ZnZrNb2O8 (P2), at a temperature of 600 K by r2SCAN → lattice component of thermal conductivity (κ_l) 2.1 W/mK, monoisotopic lattice thermal conductivity 2.1 W/mK, phonon thermal conductivity for a grain size of 100 nm 2.0 W/mK, lattice heat diffusivity 0.64 mm²/s, C_V per unit volume 3.29 MJ/(m³ K), heat-capacity-weighted anharmonic linewidth (% of frequency) 7.0
ZnPdPt2O6 (Cmmm) by HSE06 → ε_∞ 7.14, refractive index n 2.67, linear birefringence 0.180, below-bandgap Fresnel reflectance 0.207, electronic dipole polarizability 17.9 Å³ per formula unit
TiTaInC (P-6m2) by PBEsol+DMFT → long-time d-shell moment in the paramagnet (maximum over sites) 0.061 μB, maximum equal-time d-shell moment 1.557 μB, ratio of the quasiparticle effective mass to the band mass 1.071
Bi2CoGaO6 (Cm) by r2SCAN+U → energy above the convex hull 46 meV/atom, density 8.10 g/cm3, formation energy E_f calculated with spin–orbit coupling (SOC) -1.412 eV per atom
Sn3S5Se (P31m), atomically thin sheet, 2-layer stack by r2SCAN+D3(BJ) → cleavage energy 0.3 J/m2
SrAuScSe3 (C2/m) by r2SCAN → V_zz(Sr) 2.79 ×10²¹ V/m², EFG asymmetry parameter η at the Sr site 0.02, Sr quadrupolar coupling magnitude 20.6 MHz, Sr NQR frequency ν_NQR (highest line) 3.43 MHz, V_zz(Sc) 1.55 ×10²¹ V/m², EFG asymmetry parameter η at the Sc site 0.29
ZrPd12Bi3 (P4/mmm) by r2SCAN → L* 83, CIE a* -2, color parameter b* 3, chroma (C*_ab) 4
InGaSe3 (P31c) by r2SCAN+rVV10 → barrier height for layer gliding 0.50 meV/Å²
Ba3InSe4Cl (I4/mcm) by r2SCAN+rVV10 → energy above the convex hull 0.0 meV/atom, crystal binding energy relative to isolated atoms 4.45 eV per atom, density 5.30 g/cm3
hexagonal Ga2S3, interstitial Ga (Ga_i) by DD-RSH-CAM → E(+3/+1) - E_VBM 2.08 eV, E_CBM - E(+3/+1) 1.43 eV, E(+1/0) - E_VBM 2.36 eV, E_CBM - E(+1/0) 1.15 eV, E(0/-1) - E_VBM 3.14 eV, E_CBM - E(0/-1) 0.37 eV
Ca3Au4Ge2 (C2/m) by r2SCAN → reflectivity (450 nm) 47 %, reflectivity (550 nm) 53 %, reflectivity (633 nm) 56 %, reflectivity (650 nm) 57 %
orthorhombic Bi2TeO5 (100) contacted by tetragonal CoPt (001) by r2SCAN+rVV10 with HSE06 band edges (remark: this method failed a lab check: a barrier's change between two metals on one substrate) → electron Schottky barrier 0.62 eV, hole Schottky barrier 2.46 eV
KTbS2 (R-3m), interstitial S (S_i) by r2SCAN+rVV10 with HSE06 band edges (remark: further charges may be stable) → emission linewidth at 300 K for electron capture by the +1 charge state 0.39 eV
Ba2Pd (I41/amd), wavelength: 633, thickness: 10 by PBEsol → color coordinate b* 14, CIE 1976 a,b chroma 14, solar absorptivity of a planar surface 50 %, visible light transmission (VLT) at 10 nm film thickness 45 %, width of the spectral range with hyperbolic behavior 0.00 eV, reflectance difference between polarizations at 633 nm 9 points
Ba2CuCl6 (P21/c) by r2SCAN+rVV10 → hole effective mass along the b axis 12 m_e, hole mass 11° off [10−1] 15 m_e, hole mass 25° off [101] 17 m_e
Ti4Nb2Mo (P-1) by r2SCAN → volume-specific absorption cross-section σ_abs/V of a small sphere in H₂O (400–700 nm) 13 μm²/μm³, volume-specific absorption cross-section σ_abs/V of a small sphere in H₂O (700–1350 nm) 3.8 μm²/μm³
Sc2Al (P63/mmc) by r2SCAN → formation energy -0.4 eV per atom
Pd5GaAl2 (Pbam) by r2SCAN → imaginary part of the dielectric constant due to interband transitions at 3 eV 9.4, imaginary part of the dielectric constant due to interband transitions at 5 eV 6.0
Zn3AlRhO6 (R3m) by r2SCAN → B_0 188 GPa
sulphohalite (Na6(SO4)2ClF) by r2SCAN → ∂E_g/∂p 82.6 meV/GPa, calculated V(dE_g/dV) -3.86 eV, calculated rate of change of the minimum vertical gap with the natural logarithm of volume -3.79 eV, bulk modulus 46.7 GPa
Ba2CaP2 (P21/c) by r2SCAN+rVV10 → V_zz(Ca) 1.25 ×10²¹ V/m², EFG asymmetry parameter η at the Ca site 0.32, Ca quadrupolar coupling magnitude 1.23 MHz, Ca NQR frequency ν_NQR (highest line) 0.261 MHz
KAuF6 (R-3m), valence-band holes by r2SCAN with spin–orbit coupling (remark: The holes are so heavy that they may hop rather than move in bands, which the calculation assumes) → Seebeck coefficient S at T = 600 K and doping concentration 1e+18 cm⁻³ 839 μV K⁻¹, Seebeck coefficient S at T = 600 K and doping concentration 1e+19 cm⁻³ 641 μV K⁻¹, Seebeck coefficient S at T = 600 K and doping concentration 1e+20 cm⁻³ 442 μV K⁻¹, Seebeck coefficient S at T = 600 K and doping concentration 1e+21 cm⁻³ 239 μV K⁻¹
Sn2PtSe6 (P-31m), biaxial ε_∥ = +1.5%, (0001) plane by rev-vdW-DF2 → lowest optical-branch frequency at the BZ center (negative for an imaginary mode) 51.52 cm-1
Ca3InSn2 (P4/mmm) by r2SCAN → cell volume per atom 28 Å³ per atom
Fr2PbS3 (C2/m) by r2SCAN+rVV10 → V_zz(Pb) -30.7 ×10²¹ V/m², EFG asymmetry parameter η at the Pb site 0.91
Tb2RhIr (Fm-3m) by r2SCAN, with independent particles → extinction coefficient k of the film at 193 nm 2.20, index of refraction of the film at 193 nm 1.78, film thickness required to reach an optical density of 3 at 193 nm 49 nm
rhombohedral InSe (0001) with a cubic CdS (111)A overlayer by r2SCAN+rVV10 → work of separation W_sep 0.369 J/m2, shortest nearest-neighbor distance across the interface 3.06 angstrom, interface dipole Δ 0.392 eV
TiTe2 (P63mc) by r2SCAN+rVV10 → cell volume per atom 28 Å³ per atom [experiment: TiTe2 (P-3m1): volume 26.76 Å³/atom (diffraction)]
CrTiCN (R3m), pressurized to 7.5 GPa by WC → magnetization M 0.4 μ_B/atom
C5H5AgO4 (C2/c) by r2SCAN+rVV10 → electron effective mass along [010] 1.3 m_e, effective mass m_n* for electrons 2° away from the c axis 3.4 m_e, m_e* at 2° from the (100) plane normal 23 m_e
Ir5B4 (P63/mmc) by r2SCAN → Δa/a_0 in percent at a ΔV/V_0 of 1% 0.24, % change in c per 1% change in cell volume 0.51
BaB2Se4 (Cc), at a temperature of 600 K by r2SCAN+rVV10 → median velocity of phonons carrying heat along the best-conducting direction 1.4 km s⁻¹, median phonon lifetime (heat-carrying modes, κ_max direction) 1.6 ps